compound & space group & system & theory & result & lab value \\
\hline
HoIn$_{3}$ & Pm$\bar{3}$m & (111) facet, 5.3 Å film & BEEF-vdW & work function 3.71 eV & - \\
Al$_{2}$Ca$_{3}$P$_{4}$ & C2/c & - & Boltzmann equation in the hybrid HSE06 & share of the lattice thermal conductivity that is tunnelling between modes at 300 K by the Boltzmann equation in HSE06 13.12 %; ratio of the best direction's lattice thermal conductivity to the worst's at 300 K by the Boltzmann equation in HSE06 1.44; lattice thermal conductivity in HSE06 at 300 K in the worst direction 2.01 W/(m K); mean width of the phonons, as a share of their frequency, at 300 K by the Boltzmann equation in HSE06 1.94 %; mean lattice thermal conductivity at 300 K by the Boltzmann equation in HSE06 2.53 W/(m K) & - \\
Hf$_{3}$NiRu$_{2}$ & P4/mmm & on the lattice of Hf3Ru2Ir & LDA & density of states within about 0.2 eV of the Fermi level 0.743 states/eV per atom & - \\
La2FeCoO6 & R-3 & - & HSE & calculated band gap 2.94 eV & - \\
α-silver aluminate & - & -1.6% biaxial strain in the (0001) plane & rVV10 & volume 11.2 Å³ per atom & unstrained AgAlO2 (P63/mmc): volume 11.09 Å³/atom (diffraction) \\
Al$_{41}$V$_{4}$ & F$\bar{4}$3m & - & r²SCAN & shear modulus 50.7 GPa; Young's modulus 129 GPa; Poisson ratio 0.28; density 2.95 g/cm³; hydrostatic bulk modulus 96.3 GPa; universal anisotropy index 0.79 & - \\
YCrS3 & Pnma & - & HSE & calculated least direct gap 1.34 eV & - \\
Co$_{2}$In$_{4}$PbZr$_{4}$ & P2/m & - & r²SCAN & density 8.41 g/cm³; energy above competing phases 11 meV/atom; cohesive energy 4.42 eV/atom; states at Fermi level 0.32 per eV per atom & - \\